Simulation summary

Crystal	Space group	experiment	Method	Result
Nb2TaSrC6	Cm	-	rSCAN	theoretical band gap 0.0 eV
MnNaO2	I4_1/amd	MnNaO2 (C2/m): ordered moment = 2.92 μB (for Mn, neutron powder diffraction)	r2SCAN+U+rVV10	maximum magnetic moment on an individual atom 3.35 Bohr magnetons; saturation magnetization 0.00 T; energetic preference for ferromagnetism over the lowest-lying alternative ordering -47 meV per magnetic atom
Pt6TiHf	P4/mmm	-	DFT-r2SCAN	E_form -1.0 eV/atom
Cs3GaF6	Fm-3m	-	DFT-PBE	density ρ 4.42 g/cm³; cohesive energy (E_coh) 3.94 eV/atom